Compound; Symmetry; Case; experimental value; Theory; Remark; Result
AlB2-type manganese diboride; P6/mmm; -; volume 7.92 Å³/atom (diffraction); DFT-r2SCAN; -; mean atomic volume 7.9 Å³/atom
C2N2Se; Cmce; at 8 GPa; -; rVV10; without LO-TO splitting; highest optical phonon frequency at Γ 2220 cm-1